The measured electron affinity of Pd is 0.56 eV. The element Rb has an electron affinity of 0.49 eV. The electron affinity of the Sb atom is 1.05 eV. The electron affinity of the Al atom is 0.43 eV. The electron affinity of Au is 2.31 eV. The element Rh has an electron affinity of 1.14 eV.